Calculated properties

## Hf-Ni-Al compound HfNi15Al4 (space group P4/mmm, no. 123)
r²SCAN results
total spin moment (SOC included): 3.44 μB per formula unit

## tetragonal lanthanum vanadate (space group I41/amd, no. 141), (001) in-plane biaxial strain of +1.5%
r²SCAN results
computed band gap: 3.4 eV
measured: unstrained LaVO4 (monoclinic monazite, P21/c): band gap 3.5 eV (powder)

## GdCrOSe2 (space group C2/m, no. 12)
HSE06 results
computed band gap: 0.3 eV

## HfPtS3Te (space group P3m1)
rVV10 results
minimum optical phonon frequency ω_min at the Γ point (imaginary modes negative): 22.29 cm⁻¹